Task: estimate the r²SCAN result for Rh6PdPt (P4/mmm).
Answer: EFG Vzz (Pd) -0.52 ×10²¹ V/m², quadrupole asymmetry parameter for palladium 0.00, unsigned quadrupole coupling constant (QCC) of Pd 8.30 MHz and maximum palladium nuclear quadrupole resonance (NQR) frequency 2.49 MHz

Q: What does HSE06 give for Sr2CrTaO6 (P4/mcc) (remark: not the ground state)?
A: The net magnetization is 0.30 μB/atom.

Task: estimate the r²SCAN result for Sc2AuZn16 (R3m).
Answer: density of electronic states at εF 0.28 per eV per atom

Q: What does r²SCAN give for Nb 3d core electrons in Mg4Nb2O9 (P-3c1) (reference: niobium, in space group 229)?
A: The binding energy below the valence band edge is 204.70 eV, the core-level shift is 2.40 eV, the core-level shift excluding final-state screening is 0.31 eV and the final-state screening contribution to the chemical shift is 2.09 eV.

Task: estimate the MACE-MPA-0 (machine-learned potential) result for NbRu2Al (P4/mmm) (biaxially strained by -1% in the (100) plane).
Answer: mean atomic volume 14.8 A^3/atom
Experiment gives unstrained NbRu2Al (Fm-3m) a volume of 14.43 Å³/atom (diffraction).

Task: estimate the r²SCAN result for Ca3CuAl3 (C2/m).
Answer: EFG Vzz (Cu) -1.94 ×10²¹ V/m², quadrupole asymmetry parameter for copper 0.11, unsigned quadrupole coupling constant (QCC) of Cu 10.3 MHz and maximum copper nuclear quadrupole resonance (NQR) frequency 5.17 MHz

Q: What does r2SCAN+rVV10 give for C24H31KN4O16 (P-1)?
A: The electron effective mass is 26.00 m_0.

Task: estimate the r2SCAN + SOC result for CoCuAs (P4/nmm).
Answer: MAE/V -0.46 MJ/m³, magneto-crystalline anisotropy energy E_MCA -0.11 meV per magnetic atom and spin magnetisation 0.17 T